Computed values

Formula; Symmetry; Case; experiment; Functional; Remark; Result
orthorhombic Mg2ZnBi2; Ibam, orthorhombic; -; -; r²SCAN+rVV10; -; "interband ε2 (3 eV) 29; interband ε2 (5 eV) 6.1"
orthorhombic Sr3AsN; Pnma, orthorhombic; -; -; r²SCAN and r²SCAN+rVV10; -; static dielectric constant 22.8
AlTaO4; C2/m; holes; -; HSE06+SOC; -; "Seebeck coefficient at 900 K (doping 1e+18 per cm³) 844 μV/K; Seebeck coefficient at 900 K (doping 1e+19 per cm³) 645 μV/K; Seebeck coefficient at 900 K (doping 1e+20 per cm³) 447 μV/K; Seebeck coefficient at 900 K (doping 1e+21 per cm³) 253 μV/K"
Ag4Se2F; Cmcm; -; -; r²SCAN; -; "plasma frequency 3.03 eV; rms Fermi velocity 5.57 ×10⁵ m/s; resistivity times mean free path 32.6 ×10⁻¹⁶ Ω m²; lowest plasma frequency 0.62 eV; highest plasma frequency 5.01 eV; resistivity times mean free path along best axis 12.2 ×10⁻¹⁶ Ω m²"
tetragonal Sc5Pd2Au; I4/mcm, tetragonal; -; -; r²SCAN; -; electrons outside the atoms per formula unit 0.25
monoclinic Ba2W2N5; C2/m, monoclinic; -; -; r²SCAN; -; bulk modulus 104 GPa
rhombohedral Ba3Y(BO3)3; R-3, rhombohedral; -; -; r²SCAN; -; "elastic constant (C11) 116 GPa; elastic constant (C12) 46.4 GPa; elastic constant (C13) 55.5 GPa; elastic constant (C33) 153 GPa; elastic constant (C44) 42.3 GPa; elastic constant (C14) -2.2 GPa"
monoclinic Al4(P2S6)3; C2, monoclinic; sulfur vacancy, site 4c at 0.08 0.02 0.76; -; r²SCAN+rVV10 with HSE06 band edges; further charges may be stable; "transition level above valence band (+1/0) 0.48 eV; transition level below conduction band (+1/0) 2.72 eV"
1L-BiTeCl/1L-TiNBr; -; -; -; r²SCAN+rVV10; -; "binding energy 9.41 meV/Å²; spacing 3.35 Å; interface dipole 0.00440 eV"
tetragonal AgCd2AlS4; I-42m, tetragonal; aluminum vacancy, in the growth that favours it most; -; r²SCAN with HSE06 band edges; further charges may be stable; formation energy with Fermi level at valence band top (charge -3) 7.67 eV
rhombohedral La6PaO12; R-3, rhombohedral; -; -; r²SCAN; -; "mean Bader basin volume (La) 19.0 Å³; mean Bader basin volume (Pa) 16.5 Å³; mean Bader basin volume (O) 15.8 Å³"
orthorhombic niobium arsenide (NbAs); Pnma, orthorhombic; -; NbAs (tetragonal, I41md): bulk modulus 179.6 GPa (powder, 300 K, high-pressure XRD); r²SCAN; -; bulk modulus 145 GPa
monoclinic ordered YAl0.5Ga0.5O3; P2_1/c, monoclinic; -; -; r²SCAN; -; mean electron effective mass 0.51 electron masses
tetragonal Sc4Ru3Ir; I4/mmm, tetragonal; -; -; r²SCAN; -; "reflectance (450 nm) 40 %; reflectance (550 nm) 42 %; reflectance (633 nm) 37 %; reflectance (650 nm) 36 %"
Sn2Hg3Se2Te3; R3m; -; -; r²SCAN; -; volume 27.8 Å³ per atom
cubic CsPbCl3(100)/cubic CoAl2O4(100) stack; -; -; -; r²SCAN+rVV10; -; "shortest distance across 2.22 Å; interface dipole -1.83 eV"
Ba2La2ZnW2O12; R-3; at 300 K; -; r²SCAN; -; "lattice thermal conductivity 2.3 W/(m K); isotopically pure lattice thermal conductivity 2.3 W/(m K); lattice thermal conductivity in 100 nm grains 1.8 W/(m K); lattice thermal diffusivity 0.93 mm²/s; isochoric heat capacity 2.46 MJ/(m³ K); heat capacity weighted anharmonic linewidth percent of frequency 4.0"
Ag2InSn; P4/mmm; -; -; r²SCAN; -; "permittivity at 633 nm (ε1) -23; permittivity at 633 nm (ε2) 15"
rhombohedral ZrNbN2; R-3m, rhombohedral; -; -; r²SCAN; -; formation energy -1.54 eV per atom
NaUO4; R-3m; +3.6% biaxial strain in the (0001) plane; -; r²SCAN+SOC; -; "density of states within about 0.2 eV of the Fermi level 0.272 states/eV per atom; energy relative to the unstrained cell 30.08 meV/atom; mean in-plane stress, positive in tension 9.405 GPa"
Ge on (001)-oriented Si0.25Ge0.75 with B occupying Ge or Si lattice sites at the interface; -; 1.59×10¹⁴ per cm²; -; HSE; the alloy is an ordered stand-in; "energy relative to the main interface site (in place of Si, in the interior of Si0.25Ge0.75) 0.09 eV; energy relative to the main interface site (in place of Ge, in the first atomic layer of Si0.25Ge0.75) 0.02 eV; energy relative to the main interface site (in place of Ge, in the second atomic layer of Ge) 0.00 eV; energy relative to the main interface site (in place of Ge, in the interior of Ge) -0.02 eV"
amorphous Al0.51La0.33Ta0.16O1.66; -; -; -; r²SCAN+rVV10; "a learned potential made the glass; this method failed its lab check; its conductivities tend to be low"; Allen-Feldman thermal conductivity (600 K) 0.938 W/(m K)
triclinic HgGaBr4; P-1, triclinic; +4.5% biaxial strain in the (001) plane; -; PBE0; -; computed band gap 4.16 eV
orthorhombic Sr4OS3; Pmn2_1, orthorhombic; -; -; HSE; -; computed band gap 3.53 eV